| compound | symmetry | system | measured | functional | remark | result |
|---|---|---|---|---|---|---|
| film of tetragonal CuBSe₂(110) on rhombohedral FeBO₃(10-14) | - | - | - | r²SCAN+rVV10 with HSE06 band edges | - | VBO (CuBSe₂ relative to FeBO₃) 2.30 eV; CBO (CuBSe₂ relative to FeBO₃) 0.91 eV |
| La2RuC4 | Ibam | - | - | DFT-r2SCAN | - | average volume per atom 15.8 A^3/atom |
| BaCaPd4Si4 | Pmma | - | - | DFT-r2SCAN | - | calculated E_gap 0.00 eV |
| orthorhombic ordered Na₂ZnSn₀.₅Ge₀.₅ | Amm2 | - | - | DFT-r2SCAN | - | average volume per atom 24.7 A^3/atom |
| monoclinic Sr₂NiP₂O₈(100) | P2₁/c | O-terminated, with Sr beneath, from the bulk band edges | - | DFT-HSE06 | - | conduction band minimum below the vacuum level 1.09 eV |
| monoclinic PuNp₂Rb₃Se₆ | C2/m | - | - | r²SCAN+rVV10 | - | electron effective mass me* at 7° from a 5.8 mₑ; electron effective mass along [010] 17 mₑ; electron m* at 7° relative to the a–b plane normal 38 mₑ |
| Hf4ZnN2 | P21/m | neutral Hf vacancy (3-fold site), 28-atom cell, from the pure elements | - | MACE-MPA-0 (machine-learned potential) | - | formation energy E_f 2.46 eV |
| orthorhombic VZr₂C₃ | Immm | - | - | DFT-r2SCAN | - | compression modulus 246 GPa |
| tetragonal Al₄Au₃Sr₂Ge | P-4m2 | - | - | DFT-r2SCAN | - | absorption cross section per unit volume of a small sphere in water from 400 to 700 nm 22 μm²/μm³; absorption cross section per unit volume of a small sphere in water from 700 to 1350 nm 4.7 μm²/μm³ |
| trigonal CrScPoO₆ | P-31c | - | - | DFT-r2SCAN | - | me* in the ab plane 6.8 mₑ; electron effective mass along the c axis 8.9 mₑ |
| monoclinic Cu₂₄AsP₇Se₁₆S₁₆ | Cm | - | - | r²SCANh | - | calculated E_gap 1.22 eV |
| monoclinic BeCsBrCl₂ | Cc | - | - | MS2 | doubtful: it includes the strain energy of another functional's geometry | enthalpy of formation -1.74 eV/atom |
| Ba2YGeS5 | Cmc21 | - | - | r²SCAN+rVV10 | - | mean Ba Bader volume 26.2 Å3; mean Y Bader volume 15.0 Å3; mean Ge Bader volume 15.5 Å3; mean S Bader volume 30.9 Å3 |
| triclinic Li₃GaB₂O₆ | P-1 | absolute temperature 300 K | - | DFT-r2SCAN | - | a-axis κph within one 100 nm crystallite 5.1 W/(m K); κL along b in a single 100 nm grain 2.5 W/(m K); lattice thermal conductivity κL of an individual 100 nm crystallite along the c axis 2.8 W/(m K) |
| Y(CN2)F | Cmcm | at 600 K | - | DFT-r2SCAN | - | frequency ω at which the normalized cumulative κL reaches 50% 94 cm-1; frequency ω at which the normalized cumulative κL reaches 90% 254 cm-1 |
| monoclinic Rb₂C₆O₄Br₂·2H₂O | P2₁/c | - | - | r²SCAN and r²SCAN+rVV10 | - | wavenumber of the highest-lying longitudinal polar phonon 3645 cm-1 |
| Fr2SnO3 | Cmcm | - | - | DFT-r2SCAN | - | Sn–O nearest-neighbor distance 1.95 Å; Fr–O nearest-neighbor distance 3.19 Å |
| orthorhombic BeHgTe₂ | Pmc2₁ | - | - | r²SCAN+rVV10 and r²SCAN | - | wavenumber ν̃ of the most intense IR line 377 cm-1; absolute infrared intensity of the most intense band 309 km/mol; total infrared absorption intensity 1071 km/mol; wavenumber of the highest-lying longitudinal polar phonon 479 cm-1 |
| Y2CoSe2F4 | P63/mmc | - | - | r²SCAN+rVV10 | - | density 5.52 g/cm3; cohesive energy Ec 5.49 eV/atom |
| orthorhombic MoVTa₄ | Amm2 | - | - | DFT-r2SCAN | - | mean density of states in a window of roughly ±0.2 eV centred on EF 1.192 states/eV per atom |
| TlCaHgBr5 | C2/c | - | - | r²SCAN+rVV10 | - | energy above the convex hull 52 meV per atom; cohesive energy Ec 2.86 eV/atom; density 5.13 g/cm3; formation energy with SOC -1.242 eV/atom |
| trigonal Fe₃Tl₂CsO₆ | P321 | - | - | r²SCAN+rVV10 | - | density 6.77 g/cm3; E_compound − E_competing phases 21 meV per atom; cohesive energy Ec 4.62 eV/atom |
| cubic Rh₃Sc | Pm-3m | - | formation enthalpy -206.8 kJ/mol (powder, direct synthesis calorimetry) | PBE0 | - | enthalpy of formation -0.78 eV/atom |
| rhombohedral MoTeSe | R3m | - | - | r²SCAN+rVV10 | - | compression modulus 45 GPa |
| monoclinic Sc₄PTe₂Se | P2/m | - | - | DFT-r2SCAN | - | shear modulus G 50.3 GPa; Young's modulus 124 GPa; Poisson's ratio ν 0.24; density 5.05 g/cm3; bulk modulus of elasticity 78.7 GPa; elastic anisotropy (universal index) 0.48 |
| tetragonal MnC₄N₆ | P4₂/mnm | - | - | SCAN+rVV10 | not the ground state | magnetic moment per atom 0.45 μB per atom |
| hexagonal Bi₂PdHf₆ | P-62m | - | - | DFT-r2SCAN | - | intraband plasma frequency 3.35 eV; √⟨v_F²⟩ 4.23 ×10⁵ m/s; ρ·λ 18.9 ×10⁻¹⁶ Ω m²; ħω_p,min 1.50 eV; maximum Drude plasma frequency 5.40 eV; ρ0λ along the best axis 7.41 ×10⁻¹⁶ Ω m² |
| monoclinic LaBS₃ | C2/m | - | - | DFT-r2SCAN | - | energy offset between the first and second valence bands 0.28 eV |
| BaBiSb | P3m1 | - | - | r²SCAN+rVV10 | - | calculated band gap with SOC 0.00 eV |
| hexagonal Ga₃Pd₂RhY₃ | P-62m | - | - | DFT-HSE06 | - | calculated E_gap 0.00 eV |
| trigonal MgBe₂P₂O₈ | P-3 | - | - | PBE0 | - | calculated smallest direct band-gap energy Eg,dir 8.97 eV; density 2.99 g/cm3 |
| monoclinic Ta₂TiTe₄ | C2/m | - | - | DFT-PBEsol | - | unit-cell edge length a 14.80 Å; b lattice parameter 3.581 Å; c-axis lattice parameter 6.703 Å; density 9.442 g/cm3; mean nearest-neighbor separation 2.752 Å; cell angle beta (conventional cell) 114.3 ° |